Q: What does r2SCAN meta-GGA give for TiAg$_{2}$Al (P4mm) (same cell size and shape as TiCu$_{2}$Al)?
A: The room-temperature resistivity is 13.6 micro-ohm cm.

Q: What does r²SCAN+U give for lepidocrocite (FeO2H) (Cmcm)?
A: The density ρ is 4.19 g cm⁻³ and the energy above the convex hull of competing phases is 60 meV per atom.
Experimentally, it has a density of 3.973 g/cm³ (γ, lepidocrocite, X-ray density).

Task: estimate the r²SCAN+rVV10 result for scandium oxyhydroxide (Cmc2$_{1}$).
Answer: magnetic moment 0.00 μ_B/atom

Task: estimate the GW (G₀W₀@PBE) result for cubic boron arsenide (uniaxial [110] strain of -2.25%).
Answer: calculated lowest direct bandgap 3.742 eV
As measured, unstrained BAs (zinc blende, F-43m) has a smallest direct gap of 4.12 eV (300 K, spectroscopic ellipsometry).

Q: What does MACE-MPA-0+D3(BJ) (machine-learned potential) give for ScInAl$_{2}$N$_{4}$ (Pm)?
A: The bulk modulus B$_{0}$ is 155 GPa.

Q: What does r2SCAN meta-GGA give for SrMg3Ir2 (P6/mmm)?
A: The cell volume per atom is 20.7 Å3/atom.

Task: estimate the SCAN result for Cr3Si-type trimolybdenum silicide (remark: doubtful: it includes the strain energy of another functional's geometry).
Answer: formation energy per atom -0.29 eV/atom
Experimentally, Mo3Si (Pm-3n) has a formation enthalpy of -116.4 kJ/mol (cubic).

Task: estimate the DFT-LDA result for NaVWO$_{6}$ (P1).
Answer: magnetic moment 0.00 μ_B/atom